Formula & Symmetry & measured & Theory & Remark & Result \\
\hline
monoclinic KRuO$_{3}$ & #11 & - & MACE-MPA-0 (machine-learned potential) & - & shear modulus (Hill average) 21.96 GPa; Young's modulus (Hill average) 57.69 GPa; Poisson's ratio (Hill average) 0.313; longitudinal speed of sound in a polycrystal 4.381 km/s; transverse speed of sound in a polycrystal 2.284 km/s; elastic Debye temperature 309.6 K \\
tetragonal Ti$_{3}$Fe$_{2}$Ag & #123 & - & EAM (force field) & - & shear modulus (Hill average) 37.25 GPa; Young's modulus (Hill average) 101.5 GPa; elastic constant C11 177.2 GPa; elastic constant C12 85.32 GPa; elastic constant C13 115.5 GPa; elastic constant C33 125.4 GPa \\
orthorhombic CoPdNi$_{3}$ & #44 & - & MACE-MPA-0 (machine-learned potential) & - & shear modulus (Hill average) 89.71 GPa; Young's modulus (Hill average) 233.7 GPa; Poisson's ratio (Hill average) 0.302; longitudinal speed of sound in a polycrystal 5.776 km/s; transverse speed of sound in a polycrystal 3.075 km/s; elastic Debye temperature 447.4 K \\
trigonal In$_{4}$P$_{2}$BiSb & #156 & - & PET-OMat-S (machine-learned potential) & - & shear modulus (Hill average) 17.28 GPa; Young's modulus (Hill average) 45.49 GPa; elastic constant C11 63.98 GPa; elastic constant C12 30.51 GPa; elastic constant C13 25.35 GPa; elastic constant C33 82.39 GPa \\
CaPdAs2O6 & R3 & - & MACE-MPA-0 (machine-learned potential) & - & shear modulus (Hill average) 21.63 GPa; Young's modulus (Hill average) 58.33 GPa; elastic constant C11 114.7 GPa; elastic constant C12 58.96 GPa; elastic constant C13 40.63 GPa; elastic constant C33 82.08 GPa \\
GaB2P2Sb & P3m1 & - & PBEsol & - & shear modulus (Hill average) 79.18 GPa; Young's modulus (Hill average) 191.0 GPa; elastic constant C11 213.0 GPa; elastic constant C12 55.21 GPa; elastic constant C13 44.48 GPa; elastic constant C33 261.9 GPa \\
NbRu4Al3 & I4/mmm & - & PET-MAD-S 1.6 (machine-learned potential) & - & shear modulus (Hill average) 109.1 GPa; Young's modulus (Hill average) 277.2 GPa; highest zone-centre vibration of the computed cell 356.2 cm⁻¹; energy relative to the P4/mmm order 25.75 meV/atom; Poisson's ratio (Hill average) 0.270; longitudinal speed of sound in a polycrystal 6.348 km/s \\
monoclinic Nb$_{3}$Ni$_{2}$AgAl$_{15}$ & #8 & - & SevenNet-0 (machine-learned potential) & - & shear modulus (Hill average) 18.66 GPa; Young's modulus (Hill average) 53.11 GPa; Poisson's ratio (Hill average) 0.423; longitudinal speed of sound in a polycrystal 5.558 km/s; transverse speed of sound in a polycrystal 2.032 km/s; elastic Debye temperature 273.2 K \\
cubic CoZnSb & #216 & - & MACE-MPA-0 (machine-learned potential) & - & shear modulus (Hill average) 30.47 GPa; Young's modulus (Hill average) 82.18 GPa; elastic constant C11 124.2 GPa; elastic constant C12 73.69 GPa; elastic constant C44 34.54 GPa; Poisson's ratio (Hill average) 0.349 \\
Ca2AsSb2 & Immm & - & MACE-MPA-0 (machine-learned potential) & - & shear modulus (Hill average) 22.21 GPa; Young's modulus (Hill average) 57.39 GPa; Poisson's ratio (Hill average) 0.292; longitudinal speed of sound in a polycrystal 3.953 km/s; transverse speed of sound in a polycrystal 2.142 km/s; elastic Debye temperature 236.2 K \\
Ag2PbGeCl6 & R3 & - & PBEsol & - & shear modulus (Hill average) 3.96 GPa; Young's modulus (Hill average) 11.25 GPa; elastic constant C11 30.34 GPa; elastic constant C12 24.60 GPa; elastic constant C13 19.45 GPa \\
tetragonal AgCuHgHfS$_{4}$ & #82 & - & PET-OMAD-S (machine-learned potential) & - & shear modulus (Hill average) 14.94 GPa; Young's modulus (Hill average) 41.80 GPa; elastic constant C11 83.74 GPa; elastic constant C12 64.39 GPa; elastic constant C13 61.51 GPa; elastic constant C33 79.18 GPa \\
triclinic C$_{4}$H$_{8}$N$_{3}$O$_{4}$As & #1 & - & rVV10 & - & shear modulus (Hill average) 5.89 GPa; Young's modulus (Hill average) 16.15 GPa; Poisson's ratio (Hill average) 0.371 \\
tetragonal MnFe$_{7}$ & #139 & - & MEAM (force field) & - & shear modulus (Hill average) 83.45 GPa; Young's modulus (Hill average) 214.2 GPa; elastic constant C11 294.3 GPa; elastic constant C12 68.41 GPa; elastic constant C13 130.5 GPa; elastic constant C33 235.0 GPa \\
RbLaV2O6 & Fm-3m & - & PET-OMat-S (machine-learned potential) & - & shear modulus (Hill average) 76.48 GPa; Young's modulus (Hill average) 199.2 GPa; Poisson's ratio (Hill average) 0.302; longitudinal speed of sound in a polycrystal 6.821 km/s; transverse speed of sound in a polycrystal 3.633 km/s; elastic Debye temperature 526.4 K \\
rhombohedral Na$_{2}$YAgBr$_{6}$ & #146 & - & MACE-MPA-0 (machine-learned potential) & - & shear modulus (Hill average) 3.26 GPa; Young's modulus (Hill average) 8.88 GPa; elastic constant C11 20.35 GPa; elastic constant C12 11.52 GPa; elastic constant C13 5.10 GPa; elastic constant C33 14.77 GPa \\
monoclinic Sr$_{2}$Cu$_{2}$HfSe$_{5}$ & #12 & - & PBEsol & - & shear modulus (Hill average) 27.29 GPa; Young's modulus (Hill average) 69.95 GPa; Poisson's ratio (Hill average) 0.281; longitudinal speed of sound in a polycrystal 3.717 km/s; transverse speed of sound in a polycrystal 2.050 km/s; elastic Debye temperature 241.3 K \\
rhombohedral Y$_{2}$RuNi$_{3}$ & #166 & - & PET-OMat-S (machine-learned potential) & - & shear modulus (Hill average) 46.14 GPa; Young's modulus (Hill average) 123.3 GPa; elastic constant C11 187.4 GPa; elastic constant C12 91.88 GPa; elastic constant C13 90.65 GPa; elastic constant C33 210.5 GPa \\
V2Pd3 & I4/mmm & - & PET-MAD-S 1.6 (machine-learned potential) & - & shear modulus (Hill average) 80.65 GPa; Young's modulus (Hill average) 211.1 GPa; elastic constant C11 327.9 GPa; elastic constant C12 66.76 GPa; elastic constant C13 149.3 GPa; elastic constant C33 269.3 GPa \\
monoclinic Pd$_{3}$Au$_{2}$In$_{2}$ & #12 & - & PET-OMat-S (machine-learned potential) & - & shear modulus (Hill average) 25.81 GPa; Young's modulus (Hill average) 72.37 GPa; Poisson's ratio (Hill average) 0.402; longitudinal speed of sound in a polycrystal 3.520 km/s; transverse speed of sound in a polycrystal 1.426 km/s; elastic Debye temperature 184.7 K \\
tetragonal TaW$_{2}$Mo$_{2}$Si$_{10}$ & #139 & - & SevenNet-0 (machine-learned potential) & - & shear modulus (Hill average) 64.72 GPa; Young's modulus (Hill average) 175.5 GPa; elastic constant C11 267.8 GPa; elastic constant C12 157.5 GPa; elastic constant C13 145.3 GPa; elastic constant C33 420.4 GPa \\
lonsdaleite (C) & - & C (Fd-3m): Young's modulus 1143 GPa (single crystal); C (diamond, Fd-3m): shear modulus 511.1 GPa (single crystal, unrelaxed, resolved on {111}<110> slip system, from measured elastic constants) & r2SCAN & - & shear modulus (Hill average) 554.2 GPa; Young's modulus (Hill average) 1179 GPa; elastic constant C11 1244 GPa; elastic constant C12 94.00 GPa; elastic constant C13 7.18 GPa \\
trigonal In$_{6}$P$_{3}$As$_{2}$Sb & #156 & - & PBEsol & - & shear modulus (Hill average) 25.88 GPa; Young's modulus (Hill average) 67.47 GPa; elastic constant C11 93.31 GPa; elastic constant C12 43.37 GPa; elastic constant C13 32.20 GPa; elastic constant C33 112.5 GPa \\
hexagonal CsAcS$_{2}$ & #194 & - & SevenNet-l3i5+D3(BJ) (machine-learned potential) & - & shear modulus (Hill average) 17.88 GPa; Young's modulus (Hill average) 44.82 GPa; elastic constant C11 51.58 GPa; elastic constant C12 16.70 GPa; elastic constant C13 19.86 GPa; elastic constant C33 57.46 GPa \\
CsGaCdBr6 & P312 & - & PBEsol & - & shear modulus (Hill average) 5.42 GPa; Young's modulus (Hill average) 14.49 GPa; elastic constant C11 27.87 GPa; elastic constant C12 14.32 GPa; elastic constant C13 9.67 GPa \\
hexagonal NbVN$_{2}$ & #174 & - & PET-MAD-S 1.6 (machine-learned potential) & - & shear modulus (Hill average) 222.6 GPa; Young's modulus (Hill average) 525.5 GPa; elastic constant C11 557.4 GPa; elastic constant C12 140.3 GPa; elastic constant C13 84.40 GPa; elastic constant C33 745.1 GPa \\
trigonal Sn$_{2}$PtSe$_{6}$ & #162 & - & LDA & doubtful: it relaxed to a cell whose proportions differ from the given one's by over 8% & shear modulus (Hill average) 21.79 GPa; Young's modulus (Hill average) 56.79 GPa; elastic constant C11 125.2 GPa; elastic constant C12 36.91 GPa; elastic constant C13 31.36 GPa; elastic constant C33 43.67 GPa \\
Ti3Fe4Sn & P4/mmm & - & SevenNet-l3i5 (machine-learned potential) & - & shear modulus (Hill average) 63.31 GPa; Young's modulus (Hill average) 172.2 GPa; elastic constant C11 317.2 GPa; elastic constant C12 149.0 GPa; elastic constant C13 156.8 GPa; elastic constant C33 287.0 GPa \\
monoclinic AgGaP$_{2}$Se$_{4}$S$_{2}$ & #5 & - & HSE06+D3(BJ) & - & shear modulus (Hill average) 19.96 GPa; Young's modulus (Hill average) 50.64 GPa; highest zone-centre vibration of the computed cell 560.6 cm⁻¹; energy of mixing from AgGaP2S6 and AgGaP2Se6 in the C2 structure 2.793 meV/atom; Poisson's ratio (Hill average) 0.268 \\
rhombohedral HfSe$_{2}$ & #166 & - & rev-vdW-DF2 & - & shear modulus (Hill average) 16.80 GPa; Young's modulus (Hill average) 43.09 GPa; elastic constant C11 115.5 GPa; elastic constant C12 23.77 GPa; elastic constant C13 8.97 GPa; elastic constant C33 35.13 GPa \\
triclinic Cs$_{2}$Au$_{2}$HfSe$_{3}$S & #1 & - & PBEsol & - & shear modulus (Hill average) 16.24 GPa; Young's modulus (Hill average) 41.05 GPa; Poisson's ratio (Hill average) 0.264; longitudinal speed of sound in a polycrystal 2.683 km/s; transverse speed of sound in a polycrystal 1.520 km/s \\
orthorhombic Ta$_{2}$NbGe$_{6}$ & #21 & - & SevenNet-l3i5 (machine-learned potential) & - & shear modulus (Hill average) 73.72 GPa; Young's modulus (Hill average) 188.9 GPa; Poisson's ratio (Hill average) 0.281; longitudinal speed of sound in a polycrystal 4.927 km/s; transverse speed of sound in a polycrystal 2.718 km/s; elastic Debye temperature 354.4 K \\